DFT results

According to PET-OMAD-S (machine-learned potential), Hg3STe2 (I-4m2, No. 119) has a frequency of the lowest Γ-point optical mode (negative values denote imaginary frequencies) of 10.24 1/cm. According to DFT (PBEsol), Ca4S3O (Pm-3m, No. 221) has an E_f of -2.3 eV per atom. According to DFT-LDA, Si2CO6 (C2, No. 5) (+2.4% axial strain in the [010] direction) has a hole effective mass (harmonic mean over directions) of 2.622 m₀, a total energy per atom referenced to zero strain of 1.804 meV atom⁻¹ and a uniaxial tensile stress (negative in compression) of 2.755 GPa. According to DFT (r2SCAN), MgZn2O3 (I4/mmm, No. 139) has a length of lattice vector a of 3.008 Å, a lattice parameter c of 12.74 Å, a crystal density of 5.847 g/cc and an average nearest-neighbor distance ⟨dNN⟩ of 2.116 Å. At the PBEsol with the coupling to phonons level, ThSnPo (I4/mmm, No. 139) shows a Sommerfeld coefficient of 1.76 mJ/(mol K²). At the vdW-DF3-opt2 level, Y2IrBr2 (P6_3/mmc, No. 194) shows a mean atomic volume of 27 Å³/atom. At the DFT (r2SCAN) level, Ba4Pd3Si5 (Pmm2, No. 25) shows a calculated band gap Eg of 0.0 eV. According to DFT (PBE), Ru2CuNi (P3m1, No. 156) has an E_f of 0.1 eV per atom. According to optB88-vdW, hexagonal close-packed yttrium has a mean atomic volume of 32 Å³/atom. Measurements on Y (P63/mmc) find a volume of 33.18 Å³/atom (diffraction). At the DFT (r2SCAN) level, vacancy-ordered double perovskite cesium hexabromoplatinate(IV) shows a mean atomic volume of 35 Å³/atom. According to DFT (PBEsol), LaYbSb (I4/mmm) has a f-electron excitation energy to the unoccupied bands in the Hubbard-I approximation of 0.4 eV. According to DFT (r2SCAN), RbVCoH6 (C2/m, No. 12) has a crystal density of 3.85 g/cc, a cohesive energy of 2.85 eV per atom and a density of states at the Fermi energy of 0.27 per eV per atom. At the DFT (PBE) level, Co3Be4B3 (P63mc) shows a net spin moment of 0.0 μ_B/atom. According to r2SCAN, of the electrons alone, at long wavelengths, Na2Zr(O2)3 (P-62m, No. 189) has a refractive index n of 1.604 and a birefringence of 0.108. At the DFT (PBE) level, Cs10Cu2Te2Se5 (Cm) shows an E_f of -0.9 eV per atom. According to DFT (r2SCAN), YCo2SnC (Cmcm, No. 63) has a hyperbolic bandwidth of 0.00 eV, a C*ab of 3, a lightness L* of 76, a redness (a*) of 0.00, a b* (yellowness/blueness) of 3 and a plasma energy (minimum over polarisation directions) of 2.64 eV. According to DFT (r2SCAN), W4CoSi (I422, No. 97) has an E_f of -0.1 eV per atom. According to DFT (r2SCAN), Tl2CuO4 (Cmce, No. 64) has an energy above the convex hull of competing phases of 101 meV atom⁻¹ and a density of states at the Fermi energy of 0.02 per eV per atom. According to DFT (r2SCAN), BaPbTi2O6 (R3m, No. 160) has a crystal density of 6.96 g/cc, an energy above the convex hull of competing phases of 8 meV atom⁻¹ and a cohesive energy of 6.09 eV per atom. At the r2SCAN+U level, RbVO2 (P212121) shows a mean atomic volume of 17 Å³/atom. At the G0W0 from r2SCAN level, fresnoite (Ba2TiSi2O8) shows a calculated direct–fundamental quasiparticle gap difference (G₀W₀, electron–hole interaction neglected) of 0.07 eV. At the DFT (r2SCAN) level, Lu2PS (I4_1/amd, No. 141) shows a minimum over directions of the r2SCAN phonon-limited resistivity ρ at 300 K of 13.41 μΩ-cm, a resistivity anisotropy ρ_max/ρ_min (r2SCAN) of 1.33, a r2SCAN electron-phonon resistivity at 77 K in the Ziman approximation of 2.31 μΩ-cm, a temperature coefficient of the phonon-limited resistivity at 300 K in r2SCAN of 0.369 % per K, a Drude relaxation time at 300 K (r2SCAN) of 12.1 fs and a ħω_p (r²SCAN) of 5.25 eV. According to DFT (r2SCAN), BaTi2O5 (BT2) (C2, No. 5) has a total (electronic + ionic) dielectric constant of 34. Experiment gives BaTi2O5 (C2) a static permittivity of 163 (ceramic, 213 K, at 1 MHz). At the DFT (r2SCAN) level, ThCu2AsN (Cmcm, No. 63) shows a crystal density of 9.84 g/cc, an energy above the convex hull of competing phases of 155 meV atom⁻¹, a cohesive energy of 5.07 eV per atom and a density of states at the Fermi energy of 0.14 per eV per atom. According to r2SCAN+rVV10, Re3B2 (P-3m1, No. 164) has an E_f of -0.2 eV per atom. At the DFT (r2SCAN) level, Nb2WCN2 (P3m1, No. 156) (remark: without LO-TO splitting) shows a highest Γ-point phonon frequency of 710 1/cm. At the r2SCAN+D3(BJ)-ATM level, Cs3Sb (Fm-3m) (at 2 GPa) shows a total (electronic + ionic) dielectric constant of 14. At the DFT (r2SCAN) level, Ba2GdPaO6 (Fm-3m, No. 225) shows a reaction energy for O2 evolution of 11.64 eV per molecule and a weight fraction released as O2 in the first step of 1.1 %. According to a learned potential, quasi-harmonic to first order, on a structure that the potential relaxed and DFT didn't, MgNb2Ni3P3 (Pnma) has an αc (300 K, MLIP) of 9.3 10⁻⁶/K. At the DFT (PBEsol) level, AgI (silver monoiodide) (F-43m, No. 216) shows an elastic tensor component C44 of 9.82 GPa, a Poisson's ratio (Voigt–Reuss–Hill average) of 0.412, a longitudinal sound velocity vl (polycrystalline) of 2.724 km/s, a transverse elastic wave velocity in the polycrystal of 1.056 km/s and a Debye temperature (elastic) of 110.5 K. Experimentally, it has a longitudinal speed of sound of 2.28 km/s (B3, polycrystal), a transverse speed of sound of 0.86 km/s (B3, polycrystal) and a Debye temperature of 134 K (zincblende). Experimentally, AgI (β, P63mc) has a Poisson's ratio of 0.4. According to DFT (PBEsol), delta-hafnium(III) nitride (-2.4% equibiaxial strain in (110)) has a dimensionless electron–phonon coupling λel-ph of 0.678 and a mean free path le of conduction electrons at 300 K of 6.735 nm. At the DFT (r2SCAN) level, Ca6Lu3Ir (P63/mmc) shows a maximum local magnetic moment of 0.17 μ_B, a spontaneous magnetization of 0.06 T, an abs((N_↑ − N_↓)/(N_↑ + N_↓)) at EF of 28 % and a lowest energy among non-FM spin configurations, referenced to FM of 21 meV per magnetic atom.